| Formula | Space group | System | Functional | Remark | Result | experiment |
|---|---|---|---|---|---|---|
| La₃SbO₇ | No. 63 | - | r2SCANh | - | calculated least direct gap 4.91 eV; calculated band gap with spin-orbit coupling 4.57 eV; density 6.57 g/cm³; energy above competing phases -77 meV/atom | - |
| SrAg₂In | No. 62 | - | r²SCAN | - | interband ε2 (3 eV) 7.1; interband ε2 (5 eV) 3.6 | - |
| C₁₂H₁₃NO | No. 4 | - | r2SCAN+rVV10 | - | energy above hull 151 meV/atom; cohesive energy 4.95 eV/atom; density 1.34 g/cm³ | - |
| Cs2CeI6 | P-3m1 | - | r²SCAN | - | density 4.494 g/cm³; mean distance to the nearest neighbour 3.274 Å; lattice constant a 8.451 Å; lattice constant c 6.974 Å; mean distance from I to its nearest neighbour 3.020 Å | - |
| MgRh4CuGa2 | P4/mmm | - | r²SCAN | - | field gradient Vzz (Cu) 0.38 ×10²¹ V/m²; field gradient's asymmetry (Cu) 0.00; quadrupole coupling size (Cu) 2.04 MHz; highest NQR line (Cu) 1.02 MHz | - |
| RuSi₂ | No. 64 | - | r²SCAN | - | energy of the cheapest swap of two unlike atoms 2.90 eV | - |
| HfZrCoNi | No. 38 | (001) biaxial strain, ε = +1% | PET-OMat-S (machine-learned potential) | - | lowest optical phonon at the zone centre (negative if imaginary) 110.7 cm⁻¹ | - |
| Pa2Br8F | Immm | - | r2SCAN+rVV10 | - | volume 38 Å³/atom | - |
| V₅WRu₄ | No. 123 | (110) facet, t_film = 8.5 Å | r²SCAN | - | calculated band gap 0.0 eV | - |
| Pu₂Rh₃Ga | No. 166 | - | r²SCAN | - | sizes of spin moments (with spin-orbit coupling, Pu) 4.53 μB; sizes of spin moments (with spin-orbit coupling, Rh) 0.16 μB; net spin moment (with spin-orbit coupling) 9.59 μB per formula unit | - |
| LaAgOS (lanthanum silver oxysulfide) | No. 129 | - | r2SCAN+rVV10 | - | volume 18 Å³/atom | volume 18.74 Å³/atom (diffraction) |
| Ba₃LaScS₆ | No. 167 | T = 600 K | r2SCAN+rVV10 | - | cubic forces at classical thermal displacements percent of harmonic 23; four phonon percent of heat carrying phonons scattering 7; tunnelling percent of conductivity 22 | - |
| MoS₂(0001) (P6₃/mmc) with a PbTe(100) (Fm-3m) overlayer | - | - | r2SCAN+rVV10 with HSE06 band edges | - | valence offset (film less substrate) 0.829 eV; conduction offset (film less substrate) -0.232 eV | - |
| Cd₀.₂₅Mn₀.₇₅Se | No. 216 | random-alloy phase | r2SCAN+rVV10 | - | mean sizes of spin moments in atomic spheres (Mn) 4.24 μB | - |
| Mn₂Si | No. 139 | - | r²SCAN | - | volume 12 Å³/atom | - |
| CaLa2PdO6 | P21/c | holes | r2SCAN with spin–orbit coupling | - | Seebeck coefficient at 900 K (doping 1e+18 per cm³) 832 μV/K; Seebeck coefficient at 900 K (doping 1e+19 per cm³) 634 μV/K; Seebeck coefficient at 900 K (doping 1e+20 per cm³) 435 μV/K; Seebeck coefficient at 900 K (doping 1e+21 per cm³) 238 μV/K | - |
| Ti2WMoC4 | C2/m | - | rMS-RPBEl | doubtful: it includes the strain energy of another functional's geometry | formation energy -0.5 eV/atom | - |
| Ca₂In | No. 62 | - | r²SCAN | - | plasma frequency 1.89 eV; rms Fermi velocity 2.66 ×10⁵ m/s; resistivity times mean free path 41.9 ×10⁻¹⁶ Ω m²; lowest plasma frequency 1.56 eV; highest plasma frequency 2.14 eV; resistivity times mean free path along best axis 35.4 ×10⁻¹⁶ Ω m² | - |
| Ca2GaN | Cmcm | - | r²SCAN | - | depth of absorption at 30.4 nm by TDDFT 18.1 nm; depth of absorption at 58.4 nm by TDDFT 37.7 nm; reflectance at 30.4 nm by TDDFT 1.66 %; reflectance at 58.4 nm by TDDFT 0.40 % | - |
| cristobalite-type germanium oxide | No. 92 | - | mBJ | - | calculated band gap 6.3 eV | GeO2 (rutile, P42/mnm): optical gap 5.35 eV (direct-allowed transition) |
| Ba₄As₂S | No. 122 | negative charge carriers (e⁻) | r2SCAN with spin–orbit coupling | - | Seebeck coefficient at 600 K (doping 1e+18 per cm³) -595 μV/K; Seebeck coefficient at 600 K (doping 1e+19 per cm³) -398 μV/K; Seebeck coefficient at 600 K (doping 1e+20 per cm³) -209 μV/K; Seebeck coefficient at 600 K (doping 1e+21 per cm³) -67 μV/K | - |
| Li₂CuNiF₆ | No. 14 | - | r2SCAN+U | - | volume 10 Å³/atom | - |
| LaFeSi₂ | No. 63 | - | r²SCAN | - | largest atomic moment 2.28 μB; magnetisation 0.00 T; size of the spin polarisation at Fermi level 0.00 %; lead of parallel spins over the best other order -22 meV per magnetic atom | - |
| Nb₅VMo₂ | No. 5 | uniaxial [100] strain of -4.5%, laterally clamped | PBEsol | - | lowest optical phonon at the zone centre (negative if imaginary) 161.6 cm⁻¹ | - |
| Magnéli phase V₈O₁₅ | - | - | HSE06 | - | electron effective mass 3.30 m_e | - |
| Ba₂Au₄ZnGa₃ | No. 115 | - | r²SCAN | - | states at the Fermi level 0.61 per eV per atom | - |
| amorphous Si60Al40 oxide | - | - | r2SCAN+rVV10 | a learned potential made the glass | Cahill-Pohl minimum thermal conductivity at 300 K 1.1 W/(m K); Cahill-Pohl minimum thermal conductivity at high temperature 1.3 W/(m K); longitudinal speed of sound 6.08 km/s; transverse speed of sound 3.62 km/s | - |
| Mn2(PO4)Cl | Pna21 | - | r2SCAN+U | - | electrons per atom (filled shells, Mn 3d) 5.2; band centre from the valence band top (filled shells, Mn 3d) -2.18 eV; electrons per atom (filled shells, P 3p) 1.0; band centre from the valence band top (filled shells, P 3p) -6.09 eV; electrons per atom (filled shells, O 2p) 5.1; band centre from the valence band top (filled shells, O 2p) -3.88 eV | - |
| Na₂Zn₃SnP₄ | No. 8 | - | r²SCAN | - | electron effective mass 0.19 m_e | - |
| Cs₄BaF₆ | No. 167 | - | r²SCAN | - | mean Bader charge (Cs) 0.90 e; mean Bader charge (Ba) 1.65 e; mean Bader charge (F) -0.88 e | - |
| KNaTiF₆ | No. 149 | - | r²SCAN | - | energy above hull 17 meV/atom; cohesive energy 4.80 eV/atom; density 2.52 g/cm³ | - |
| I4/mmm Hf3Te2(001) on 4H SiC(11-20) | - | - | r2SCAN+rVV10 | this method failed a lab check: work of separation | work of separation 0.641 J/m² | - |